Task: estimate the r²SCAN result for BiMnSnO6 [P42nm].
Answer: mean atomic volume 12.0 Å³/atom

Task: estimate the r2SCAN+rVV10 with HSE06 band edges result for Pm-3n V3Si(100) on I4/mmm CsAuCl3(001) (remark: this method failed a lab check: a barrier's change between two metals on one substrate).
Answer: Schottky barrier Φn 0.50 eV and Schottky barrier Φp 0.34 eV

Task: estimate the DFT-LDA result for Cl [R3̄m] (remark: without LO-TO splitting).
Answer: ω_max(Γ) 495 cm-1
Measurements on Cl (Cmce) find a highest zone-centre phonon of 540 cm⁻¹ (15 K, Raman spectroscopy).

Q: What does r²SCAN give for K₂UTiN₄ [P2/m]?
A: The average net Bader charge per K atom is 0.78 e, the average net Bader charge per U atom is 2.48 e, the average net Bader charge per Ti atom is 2.07 e and the average net Bader charge per N atom is -1.53 e.

Q: What does r²SCAN give for RuZn₅ [Immm]?
A: The average Bader volume of Ru is 17.8 Å³ and the average Bader volume of Zn is 12.7 Å³.

Task: estimate the r2SCAN + SOC result for Ce₃UN₆ [R3̄].
Answer: spin-splitting energy ΔE (VB) 0.00 meV, valence-band spin-splitting constant 0.00 eV Å, spin-splitting energy ΔE (CB) 0.00 meV and spin-splitting strength α in the conduction band 0.00 eV Å

Task: estimate the r²SCAN result for LaPd₂In₅ [Immm].
Answer: Re(ε) at 633 nm -6.7 and imaginary relative permittivity (2nk) at 633 nm 26

Task: estimate the GW (G0W0 from PBE) result for ZrMoSe₃Te [P3m1].
Answer: computed bandgap 0.00 eV

Task: estimate the r²SCAN result for BaZrF₆ [R3̄].
Answer: average net Bader charge per Ba atom 1.78 e, average net Bader charge per Zr atom 2.87 e and average net Bader charge per F atom -0.78 e

Task: estimate the HSE result for LiCa7V8O16 [C2/m].
Answer: maximum local moment m_max 2.22 μ_B, μ0M 0.00 T and ferromagnetic stabilization energy relative to the lowest competing magnetic order -130 meV per magnetic atom

Q: What does r²SCAN give for Sr₂Ga₃ [Cmcm]?
A: The density is 4.58 g/cc, the energy above the convex hull of competing phases is 9 meV per atom, the cohesive energy of the solid is 2.97 eV atom⁻¹ and the electronic density of states at the Fermi level N(EF) is 0.51 per eV per atom.

Q: What does r²SCAN give for UOF₄ [R3m] (remark: without LO-TO splitting)?
A: The ω_max(Γ) is 916 cm-1.

Task: estimate the HSE result for Mn₃Cr(PO₄)₆ [R3].
Answer: maximum magnitude of the atomic-sphere moment μ(Mn) 2.62 μ_B and maximum magnitude of the atomic-sphere moment μ(Cr) 0.62 μ_B

Task: estimate the HSE06 + SOC result for mobile holes (h⁺) in Ga₂TeS₄ [I4/m].
Answer: peak relaxation-time-normalized power factor at 300 K 7.9 ×10¹⁰ W/(m K² s), peak relaxation-time-normalized power factor at 600 K 23 ×10¹⁰ W/(m K² s) and peak relaxation-time-normalized power factor at 900 K 32 ×10¹⁰ W/(m K² s)

Q: What does HSE give for SrAuO2 [C2/m]?
A: The computed bandgap is 2.88 eV.

Task: estimate the r2SCAN shifted to the HSE06 gap + SOC result for Cs₂CaAt₂Cl₂ [I4/mmm].
Answer: energy at which direct absorption first reaches 1 per micrometre 3.91 eV, computed absorption onset energy minus bandgap 0.11 eV, energy at which direct absorption first reaches 10 per micrometre 4.45 eV, direct optical absorption coefficient α at λ = 589 nm 0.00 per μm and theoretical maximum power conversion efficiency of a 0.5 μm thick solar cell from direct absorption 0.1 %

Task: estimate the r2SCAN+rVV10 with HSE06 band edges result for Pna21 MgSiN2(010) on Pca21 ZrO2(100).
Answer: hole barrier from MgSiN₂ into ZrO₂ 0.954 eV and electron barrier from ZrO₂ into MgSiN₂ 1.04 eV

Q: What does GGA-PBEsol give for Ag2Al2STeSe2 [C2] (-1% biaxial strain in the (001) plane)?
A: The lowest zone-center optical phonon frequency (negative if imaginary) is 26.35 cm-1.

Q: What does DFT-LDA give for SrMg₂InGe [I4mm]?
A: The electronic density of states near the Fermi level (within about 0.2 eV) is 0.282 states/eV per atom.

Task: estimate the PBEsol+DMFT result for WAg2Ni2 [C2/m] (-2% biaxial strain in the (001) plane).
Answer: maximum PM-phase persistent d-shell moment 0.041 μ_B, instantaneous d-shell moment (maximum over sites) 1.032 μ_B and mass enhancement m*/m 1.154

Task: estimate the r²SCAN result for LiCuNpS3 [Cmcm].
Answer: mean atomic volume 20.2 Å³/atom

Q: What does r2SCAN+rVV10 give for the hexagonal CdS(101̄0)/KMgF₃(100) interface?
A: The ideal work of separation is 0.39 J m⁻², the d_min (film–substrate) is 2.32 Å and the interface dipole potential is 0.68 eV.

Task: estimate the r2SCAN+rVV10 result for CS2 [P42/mnm] (+2.25% biaxial strain in the (001) plane, other dimensions held) (remark: doubtful).
Answer: hole effective mass (harmonic mean over directions) 1.335 m_0

Task: estimate the r2SCAN+rVV10 result for Sr2AgAs [Amm2].
Answer: reflectance dip wavelength 420 nm and minimum reflectance of the dip 33 %

Task: estimate the r2SCAN+U result for MnZrO₄ [P2/c].
Answer: Pugh's ductility index (B/G) 1.98, longitudinal sound velocity vL 7.66 km s⁻¹, transverse acoustic velocity 4.21 km s⁻¹, mean sound velocity vm 4.69 km s⁻¹, characteristic Debye temperature Θ 641 K and glass limit of κ_lat 1.9 W m⁻¹ K⁻¹

Task: estimate the GGA-PBEsol result for MnGeF₄ [C2/c].
Answer: computed bandgap 1.98 eV

Q: What does r2SCAN+U+rVV10 give for Rb3Mo2Cl9 [P63/mmc]?
A: The average net Bader charge per Rb atom is 0.88 e, the average net Bader charge per Mo atom is 1.70 e and the average net Bader charge per Cl atom is -0.67 e.

Task: estimate the r²SCAN result for Sr2Ir4SnGe3 [P-4m2].
Answer: D(EF) 0.42 per eV per atom

Task: estimate the r²SCAN result for TbCr6Ge6 [Amm2].
Answer: K0 83 GPa

Task: estimate the r²SCAN result for TiAl [R-3m].
Answer: heat of formation -0.20 eV atom⁻¹
When TiAl (P4/mmm) is measured, the formation enthalpy is -80.2 kJ/mol.

Task: estimate the r²SCAN result for the V₅SiB₂ (001) surface [I4/mcm] (Si-terminated, with 2 V beneath and, on the other side, terminated by 2 V, with VB₂ beneath).
Answer: average surface formation energy 3.18 J m⁻² and mean surface stress (fxx + fyy)/2 (tension positive) 2.6 N/m

Q: What does HSE give for the O(1s) photoemission peak of strontium fluorapatite (Sr₅(PO₄)₃F)?
A: The EB referred to the valence-band maximum (VBM) is 527.39 eV.